{"compound": "ReClF4", "space_group": "Cm", "method": "r²SCAN+rVV10", "density [g/cm³]": 5.01, "energy above competing phases [meV/atom]": 56, "cohesive energy [eV/atom]": 4.12}
{"compound": "GeLiNi₂", "space_group": "Fm3̄m, cubic", "system": "fixed LiNi₂Sn cell", "method": "PET-OMat-S (machine-learned potential)", "shear modulus (Hill average) [GPa]": 18.95, "Young's modulus (Hill average) [GPa]": 50.89, "elastic constant C11 [GPa]": 58.81, "elastic constant C12 [GPa]": 51.44, "elastic constant C44 [GPa]": 46.99, "Poisson's ratio (Hill average)": 0.343}
{"compound": "AgCl₂Cs", "space_group": "P3₁21, trigonal", "method": "r²SCAN", "density [g/cm³]": 3.54, "energy above competing phases [meV/atom]": 34, "cohesive energy [eV/atom]": 2.98}
{"compound": "O₈P₂ThYb", "space_group": "Pc, monoclinic", "method": "r²SCAN", "volume [Å³ per atom]": 12.2}
{"compound": "I₂Te", "space_group": "P4₂/mnm, tetragonal", "system": "at a pressure of 0.5 GPa", "method": "PBE+D3(BJ)", "calculated smallest direct gap [eV]": 0.702}
{"compound": "Na2CdZnF6", "space_group": "R3", "method": "DFT-LDA", "density [g/cm³]": 4.52}
{"compound": "La₄O₄Se₃", "space_group": "Amm2, orthorhombic", "experimental value": "band gap = 1.9 eV (powder, diffuse reflectance)", "method": "HSE", "calculated least direct gap [eV]": 2.27}
{"compound": "BrDy₃O₄", "space_group": "Cmcm, orthorhombic", "method": "GGA-PBE", "density [g/cm³]": 7.45, "energy above competing phases [meV/atom]": -4}
{"compound": "SnSe, doped with 10^18.55 cm⁻³ Na, grown at 300 °C with anion share 1", "method": "VASP (PBEsol with hybrid band edges)", "remark": "an upper limit", "log10 of the compensating charge per cm³": 12}
{"compound": "Fe₄Li₃MnO₈", "space_group": "P4̄2m, tetragonal", "method": "r²SCAN", "energy of formation [eV per atom]": -1.82}
{"compound": "GeNi₂Pt", "space_group": "I4/mcm, tetragonal", "method": "r²SCAN", "density [g/cm³]": 12.73, "energy above competing phases [meV/atom]": 9, "cohesive energy [eV/atom]": 5.00, "states at Fermi level [per eV per atom]": 0.36}
{"compound": "Ag3PSe4", "space_group": "Pmn21", "method": "r²SCAN", "net moment [μB per atom]": 0.00}
{"compound": "TaWMo2", "space_group": "F-43m", "method": "SevenNet-l3i5 (machine-learned potential)", "lowest optical phonon at the zone centre (negative if imaginary) [cm⁻¹]": 127.5}
{"compound": "F₄LiY", "space_group": "I4₁/a, tetragonal", "method": "r²SCAN", "hole self-trapping energy [eV]": 1.79, "depth of the self-trapped hole's level [eV]": 4.25}
{"compound": "BrOY", "space_group": "P4/nmm, tetragonal", "method": "r²SCAN+D3", "density [g/cm³]": 5.07, "energy above competing phases [meV/atom]": -102}
{"compound": "FeMnNa₂O₄", "space_group": "P2/c, monoclinic", "method": "r²SCAN", "energy of formation [eV per atom]": -1.89}